Calculated properties

Q: What does PET-OMAD-S (machine-learned potential) give for LiGaSb (P6<sub>3</sub>/mmc)?
A: The lowest q = 0 optical phonon frequency ν<sub>opt</sub> (minus sign if imaginary) is 61.80 cm⁻¹.

Q: What does HSE06 give for TlNbF<sub>6</sub> (R-3)?
A: The calculated E<sub>g</sub> is 4.98 eV.

Q: What does HSE06 give for Re2Se3S (Imm2)?
A: The calculated E<sub>g</sub> is 1.02 eV.

Task: estimate the r2SCAN+rVV10 result for MgNiSb<sub>2</sub>F<sub>16</sub> (P-1).
Answer: volume 13.1 Å^3/atom

Task: estimate the r2SCAN result for potassium thiogallate (R-3m) (remark: without LO-TO splitting).
Answer: highest-frequency Γ mode without LO–TO splitting 319 cm⁻¹

Task: estimate the SevenNet-0 (machine-learned potential) result for ScAlN2 (P4/nmm).
Answer: heat of formation -1.52 eV atom⁻¹

Q: What does PBEsol give for ordered Hf<sub>0.5</sub>Ti<sub>0.5</sub>B<sub>2</sub> (Pmmm)?
A: The polycrystalline longitudinal elastic wave velocity v<sub>l</sub> is 8.610 km/s, the polycrystalline transverse sound velocity is 5.611 km/s and the Debye temperature Θ<sub>D</sub> from the average sound velocity is 877.0 K.

When unstrained YAlO3 (P63/mmc) is measured, the volume is 12.34 Å³/atom (diffraction).
Q: What does PBE give for yttrium orthoaluminate (R-3c) (ε<sub>biax</sub> = +1% in the (0001) plane)?
A: The volume is 10.5 Å^3/atom.

Q: What does r2SCAN+rVV10 give for NaTlS<sub>3</sub> (Cmc2<sub>1</sub>) (spin-restricted)?
A: The compression modulus is 28 GPa.

Task: estimate the r2SCAN+rVV10 result for RbSnS<sub>4</sub> (P2<sub>1</sub>/c).
Answer: heat of formation -0.71 eV atom⁻¹

Q: What does HSE06 give for SrAs2O6 (P63/mcm)?
A: The calculated E<sub>g</sub> is 5.57 eV.

When the (110) surface of InAs (F-43m) is measured, the surface ionisation energy is 5.37 eV (single crystal, (110) face, 1x1 surface).
Task: estimate the PBE result for the (110) surface of zinc-blende indium arsenide (F-43m).
Answer: surface ionisation energy 4.84 eV